| compound | symmetry | case | method | remark | result | experiment |
|---|---|---|---|---|---|---|
| α-Ti3SiC2(10-12)/α-Al(100) interface | - | - | r2SCAN+rVV10 | - | ideal work of separation 2.68 J m⁻²; shortest nearest-neighbor distance across the interface 1.98 angstrom; contact potential difference Φ(Ti3SiC2) − Φ(Al) 0.268 eV | - |
| layered perovskite LiLaTiO4 | - | 600 K | r2SCAN | - | cubic anharmonic force as a percentage of the harmonic force at classical thermal displacements 20; percent 4-phonon contribution to τ⁻¹ of heat-carrying phonons 15; tunnelling contribution as a percentage of thermal conductivity 28 | - |
| ScMgAl | P63/mmc | - | r2SCAN | - | reflectivity at 450 nm 42 %; reflectivity at 550 nm 48 %; reflectivity at 633 nm 50 %; reflectivity at 650 nm 52 % | - |
| RbSrCl3 | P4/mbm | - | HSE06 | - | electron band mass 0.44 m_e | - |
| Lu3Ru2Cu | P4/mmm | - | r2SCAN | - | ε2 at 0.5 eV excluding the intraband (Drude) term 55; ε2 at 0.75 eV excluding the intraband (Drude) term 36; ε2 at 1 eV excluding the intraband (Drude) term 25; ε2 at 1.25 eV excluding the intraband (Drude) term 20; ε2 at 1.5 eV excluding the intraband (Drude) term 16; ε2 at 2 eV excluding the intraband (Drude) term 12 | - |
| MgLa2P2 | P4/mbm | - | HSE12s | - | density of states within about 0.2 eV of the Fermi energy 0.134 states/eV per atom | - |
| FePtNi2 | P4/mmm | - | PBEsol | - | cell volume per atom 12 Å³ per atom | - |
| Y5BSe4 | I4/m | - | r2SCAN | - | K0 79 GPa | - |
| V5W2Mo4 | C2/m | - | r2SCAN | - | CIE L* 81; colour parameter a* 0.00; CIELAB b* 2; metric chroma C*ab 2 | - |
| AlTiS3 | P63/mmc | - | r2SCAN+rVV10 | - | cell volume per atom 19 Å³ per atom | - |
| davemaoite (CaSiO3) | Pm-3m | uniaxial [001] strain of -1% | r2SCAN | - | lowest ω_opt(Γ) (< 0 if imaginary) 233.9 cm^-1; average electronic part of the relative permittivity 3.547; isotropically averaged refractive index n(λ → ∞) 1.883; optical anisotropy Δn (ne − no) -0.005 | unstrained CaSiO3 (wollastonite, P-1): refractive index = 1.632 (at 589 nm, single listed value), size of the birefringence = 0.014 (at 589 nm, gamma minus alpha) |
| alpha-CuGaO2 | - | - | r2SCAN+D3(BJ)-ATM | without LO-TO splitting | highest Γ-point phonon frequency 732 cm^-1 | highest zone-centre phonon = 729 cm⁻¹ (rhombohedral delafossite, Raman spectroscopy) |
| Ba3PdIn3Sn2 | P-62m | - | r2SCAN | - | Ba-5d N(EF) per eV per Ba atom 0.49; Pd-4d N(EF) per eV per Pd atom 0.24; In-5s N(EF) per eV per In atom 0.11; In-5p N(EF) per eV per In atom 0.58; Sn-5s N(EF) per eV per Sn atom 0.024; Sn-5p N(EF) per eV per Sn atom 0.49 | - |
| FeCo3Al2 | P4/mmm | - | PBEsol | - | magnetic moment per atom 0.8 μB per atom | - |
| a-Ge26Sb29Te24Se21 | - | - | r2SCAN+rVV10 | a learned potential made the glass | harmonic lattice specific heat CV at 500 K 0.243 J/g·K; harmonic lattice specific heat CV at 600 K 0.244 J/g·K | - |
| Pb4MgSeS4 | P3m1 | - | HSE06 | - | calculated band gap 1.4 eV | - |
| Fe2Pd6Zn | Fmmm | - | r2SCAN | - | dNN(Fe–Pd) 2.58 angstrom; dNN(Pd–Zn) 2.59 angstrom | - |
| AgCrOF4 | P-1 | - | r2SCAN+U | - | elastic constant C45 -13.4 GPa; elastic constant C46 2.7 GPa; elastic constant C56 -14.9 GPa | - |
| Sr2CaZn9 | R-3m | - | r2SCAN | - | DOS at the Fermi level 0.43 per eV per atom | - |
| Mg2C | Fm-3m | - | GW (G₀W₀@HSE06) | - | calculated band gap 1.7 eV | - |
| Sc3Ag2Sn | Cmmm | - | r2SCAN | - | principal component of the electric field gradient at the silver site -2.70 ×10²¹ V/m²; electric field gradient asymmetry η at the silver nucleus 0.13; principal component of the electric field gradient at the tin site 2.71 ×10²¹ V/m²; electric field gradient asymmetry η at the tin nucleus 0.89 | - |
| CaNiP2O7 | P-1 | - | r2SCAN+U | - | largest atomic magnetic moment 1.75 μB; saturation magnetisation μ_0M_s 0.00 T; FM stabilisation energy against the most favourable competing order -2 meV per magnetic atom | - |
| CaLaRh2In4 | Amm2 | - | r2SCAN | - | 5s orbital population per In atom (occupied states) 1.1; indium 5s band centre (filled states only, Fermi level at zero) -5.95 eV; 5p orbital population per In atom (occupied states) 2.1; indium 5p band centre (filled states only, Fermi level at zero) -2.73 eV | - |
| SrLa3Se4 | Cmmm | - | r2SCAN+rVV10 | - | ρλ along the worst axis 21.1 ×10⁻¹⁶ Ω m² | - |